Calculated properties

| formula | symmetry | case | experiment | method | remark | result |
|---|---|---|---|---|---|---|
| Gd3ONSe2 | C2/m | (100) surface, ending in Se over Gd | - | r²SCAN | - | calculated forbidden gap width at the crystal surface 1.43 eV |
| LaRh$_{2}$SbP | P4/nmm | - | - | r²SCAN | - | bulk modulus B$_{0}$ 137 GPa |
| Zr$_{4}$WC$_{4}$ | I4/m | - | - | HSE12s | - | DOS within ~0.2 eV of E$_{F}$ 0.345 states/eV per atom; arithmetic mean of the Voigt and Reuss shear moduli 156.6 GPa; VRH-averaged elastic modulus E 380.7 GPa; elastic constant C$_{11}$ 473.2 GPa; elastic constant C$_{12}$ 111.1 GPa; elastic constant C$_{13}$ 103.0 GPa |
| Rh2In5 | C2/m | - | - | r²SCAN | - | per-atom electron population of the occupied Rh(4d) states 8.5; centre of gravity of the occupied Rh 4d states with respect to the Fermi energy -2.53 eV; per-atom electron population of the occupied In(5s) states 1.1; centre of gravity of the occupied In 5s states with respect to the Fermi energy -5.83 eV; per-atom electron population of the occupied In(5p) states 1.9; centre of gravity of the occupied In 5p states with respect to the Fermi energy -3.77 eV |
| Sc$_{7}$WN$_{9}$ | R3 | - | - | LDA | - | heat of formation -1.95 eV per atom |
| HoIrSn | P$\bar{6}$2m | - | - | r²SCAN | - | bulk modulus B$_{0}$ 133 GPa |
| HfCu$_{4}$Au | F$\bar{4}$3m | on the lattice of HfNi4Au | - | GGA-PBEsol | - | electron-phonon mass enhancement parameter λ 0.439; average distance an electron travels between collisions at 300 K 4.689 nm |
| Tl2BaS2 | R-3m | - | - | r²SCAN+rVV10 | - | m$_{e}$* in the ab plane 0.46 m_0; m$_{e}$* along c 0.82 m_0 |
| Fr2ZrW3O12 | C2 | Al on Zr's site, in the growth that favours it most | - | r²SCAN with HSE06 band edges | further charges may be stable | E$_{f}$(q = +2, E$_{F}$ = E$_{VBM}$) -1.02 eV; E$_{f}$(q = 0, E$_{F}$ = E$_{VBM}$) 2.02 eV; E$_{f}$(q = -1, E$_{F}$ = E$_{VBM}$) 3.06 eV |
| Y$_{2}$Au$_{3}$Si | Pmm2 | - | - | HSE | - | calculated band gap 0.00 eV |
| HfSnBr$_{6}$ | P$\bar{3}$1c | - | - | r²SCAN+rVV10 | - | E$_{hull}$ 0.0 meV/atom; cohesive energy 3.68 eV per atom; mass density 4.83 g/cm^3; SOC-corrected formation energy -1.291 eV per atom |
| MoSe$_{3}$ | Im$\bar{3}$ | - | - | r²SCAN | - | maximum zone-centre vibrational frequency of the computational cell 257.2 cm^-1 |
| BaGa$_{2}$Si$_{2}$O$_{8}$ | P2$_{1}$/c | - | BaGa2Si2O8 (C2/c): volume 14.71 Å³/atom (diffraction) | r²SCAN | - | V/N 14.8 Å³/atom |
| CuIn$_{2}$Se$_{3}$S | P1 | - | - | r²SCAN+rVV10 | - | plasma frequency 2.45 eV; RMS Fermi velocity 2.84 ×10⁵ m/s; electrical resistivity times electron MFP 24.5 ×10⁻¹⁶ Ω m²; lowest Drude plasma frequency 2.28 eV; maximum plasma frequency 2.59 eV; ρλ product along the best axis 21.9 ×10⁻¹⁶ Ω m² |
| TlRh$_{2}$O$_{4}$ | Pmmn | - | - | r²SCAN | - | V/N 14.9 Å³/atom |
| Ti$_{3}$SnO$_{8}$ | P2 | +0.75% uniaxial strain along [100] | - | HSE | - | calculated band gap 3.99 eV |
| GaVO$_{4}$ | C2/m | - | - | r²SCAN+rVV10 | - | V/N 11.2 Å³/atom |
| CuAuSb$_{2}$ | Amm2 | 121Sb Mössbauer spectrum | - | r²SCAN | - | average isomer shift relative to InSb -2.16 mm/s |
| C6H14N8O2 | C2/c | - | - | r²SCAN+rVV10 | - | single-crystal elastic constant C11 20.6 GPa; single-crystal elastic constant C12 2.3 GPa; single-crystal elastic constant C13 7.0 GPa; single-crystal elastic constant C22 53.2 GPa; single-crystal elastic constant C23 24.8 GPa; single-crystal elastic constant C33 39.0 GPa |
| Ti$_{4}$PtC$_{2}$ | Cmcm | - | - | r²SCAN | - | ε″ (interband, 3 eV) 16; ε″ (interband, 5 eV) 9.9 |
| CoRhSe4 | P2/m | - | - | r²SCAN+rVV10 | - | monolayer thickness between outermost atomic centers 2.86 angstrom; bulk interlayer spacing 5.08 angstrom; shortest interatomic distance between layers 3.23 angstrom |
| TaRh$_{2}$ | Pnma | no spin | - | r²SCAN | - | heat of formation -0.62 eV per atom |
| NiGe$_{2}$ | Fm$\bar{3}$m | - | - | r²SCAN | metallic, and in good metals electrons carry most of the heat | electronic thermal conductivity LσT at 300 K (Wiedemann–Franz) 64 W/(m·K); Pugh ratio (K/G) 3.23; v$_{l}$ 4.84 km/s; shear-wave speed c$_{s}$ 2.26 km/s; mean sound velocity v$_{m}$ 2.55 km/s; Debye temperature (Θ$_{D}$) 306 K; minimum lattice thermal conductivity κ$_{min}$ 0.85 W/(m·K) |
| Co$_{2}$O(PO$_{4}$) | P4$_{1}$22 | - | - | HSE | - | calculated band gap 1.84 eV |
| Na$_{2}$BeF$_{4}$ | P2$_{1}$/c | holes | - | HSE06 + SOC | The holes are so heavy that they may hop rather than move in bands, which the calculation assumes | Seebeck coefficient at 300 K and a carrier concentration of 1e+18 cm⁻³ 855 μV/K; Seebeck coefficient at 300 K and a carrier concentration of 1e+19 cm⁻³ 657 μV/K; Seebeck coefficient at 300 K and a carrier concentration of 1e+20 cm⁻³ 459 μV/K; Seebeck coefficient at 300 K and a carrier concentration of 1e+21 cm⁻³ 262 μV/K |
| 76.8ZrO$_{2}$·8.1Y$_{2}$O$_{3}$·15.1SiO$_{2}$ glass | - | - | - | r²SCAN | a learned potential made the glass | static k value 20.711 |
| chalcopyrite-type LiPN$_{2}$ | - | at 300 K | - | r²SCAN | - | lattice thermal conductivity (κ$_{l}$) along [100] 42 W/(m·K); b-axis lattice thermal conductivity 42 W/(m·K); c-axis lattice thermal conductivity 47 W/(m·K) |
| Mg4PdAu3 | R-3m | - | - | r²SCAN | - | wavelength of the reflectance dip 690 nm; reflectivity at the dip 80 % |
| BaIn2CrF8 | P-1 | - | - | r²SCAN+U | - | mean Cr spin magnetic moment including the spin polarization it induces 4 μB |
| Pd$_{2}$AuGa | P4/mmm | - | - | r²SCAN | - | plasma frequency 2.76 eV; RMS Fermi velocity 5.76 ×10⁵ m/s; electrical resistivity times electron MFP 39.7 ×10⁻¹⁶ Ω m²; lowest Drude plasma frequency 2.49 eV; maximum plasma frequency 3.24 eV; ρλ product along the best axis 30.2 ×10⁻¹⁶ Ω m² |
| V$_{3}$B$_{2}$ | P4/mbm | - | - | r²SCAN, from the Fermi surface | - | ⟨ω$_{p}$⟩ 4.01 eV |
| CsNaV2O6 | C2/c | - | - | HSE | - | calculated minimum direct band gap 4.54 eV; calculated E$_{g}$ (with SOC) 4.52 eV |